Crystal, Symmetry, Case, Method, Remark, Result, observed
InCoF6, R-3, -, hybrid DFT (HSE06), -, maximum site-projected spin moment 3.337 Bohr magnetons, -
PdNi2RhO6, R3, -, hybrid DFT (HSE06), doubtful, maximum site-projected spin moment 1.659 Bohr magnetons, -
Mn₃WO₆, "R3̄, no. 148", -, r2SCAN+rVV10, not the ground state, maximum site-projected spin moment 4.297 Bohr magnetons, "Mn3WO6 (Ni3TeO6-type, R3): ordered moment 4.2 μB (for Mn, 5 K, neutron powder diffraction)"
Cd3MnTe4, R3m, spins ferromagnetic, DFT (LDA), -, maximum site-projected spin moment 4.488 Bohr magnetons, -
Cs₂MnCl₅Br, "I4mm, no. 107", -, optB88-vdW+U+SOC, -, maximum site-projected spin moment 3.504 Bohr magnetons; largest absolute orbital contribution to an atom's magnetic moment 0.003 Bohr magnetons, -
CoPtMn₂, "I4̄m2, no. 119", -, hybrid DFT (HSE06), -, maximum site-projected spin moment 4.208 Bohr magnetons, -
KCoO₂, "P4/nmm, no. 129", -, hybrid DFT (HSE06), not the ground state, maximum site-projected spin moment 2.925 Bohr magnetons, -
MnPtF₆, "R3̄, no. 148", -, hybrid DFT (HSE06), not the ground state, maximum site-projected spin moment 4.583 Bohr magnetons, -
Ag2Co2TeO6, C2/m, -, DFT (r2SCAN), -, maximum site-projected spin moment 2.669 Bohr magnetons, -
cobalt(II) dicyanamide, "P4₂/mnm, no. 136", -, PBEsol+SOC, -, maximum site-projected spin moment 2.489 Bohr magnetons; largest absolute orbital contribution to an atom's magnetic moment 0.177 Bohr magnetons, "CoC4N6 (Pnnm): ordered moment 2.67 μB (for Co, neutron powder diffraction)"
AgMn₂InTe₄, "I4̄2m, no. 121", -1.5% biaxial strain in the (001) plane, DFT (r2SCAN), -, "maximum site-projected spin moment 4.441 Bohr magnetons; energy relative to the unstrained structure 1.832 meV per atom; average in-plane normal stress (+ tensile, − compressive) -0.602 GPa", -
Cs₃ErV₂O₈, "P3̄m1, no. 164", -, DFT-PBEsol, -, maximum site-projected spin moment 2.858 Bohr magnetons, -
ilmenite-type sodium manganese trichloride, -, -1.5% biaxial strain in the (11-20) plane, DFT (LDA), -, maximum site-projected spin moment 4.598 Bohr magnetons, -
BaSrLaRuO6, R3, -, DFT-PBEsol, not the ground state; doubtful: two programs disagree under PBEsol, maximum site-projected spin moment 1.672 Bohr magnetons, -
WMo₂VSe₈, "P3m1, no. 156", -, hybrid DFT (HSE06), -, maximum site-projected spin moment 1.248 Bohr magnetons, -
Cs₂NiCl₅, "I4mm, no. 107", -, vdW-DF2, -, maximum site-projected spin moment 0.655 Bohr magnetons, -